1. GeSc2Te4 in R-3m, #166, (0001) in-plane biaxial strain of +0.5%: HSE06 calculated band gap E_g 1.27 eV
2. ilmenite-type MnNiO3, (0001) in-plane biaxial strain of -1%: PBEsol calculated band gap E_g 0.79 eV; vs experiment: MnNiO3 (rhombohedral, R-3): band gap = 2.2 eV (nanostructure, UV-visible absorption)
3. BaZrF6 in Cmme: HSE06 calculated band gap E_g 8.72 eV
4. CuGa5Se8 in P-42m: an optimally tuned hybrid with spin-orbit coupling calculated band gap E_g 1.85 eV
5. SrGa2O3Cl2 in P-3, #147: r2SCANh calculated band gap E_g 3.92 eV
6. Zn2GeSiN4 in P2_1, #4: HSE06 calculated band gap E_g 4.13 eV
7. InSbSe2 in C2/c, #15: HSE06 calculated band gap E_g 0.00 eV
8. Rb5IO6 in C2/m, #12: HSE06 calculated band gap E_g 3.19 eV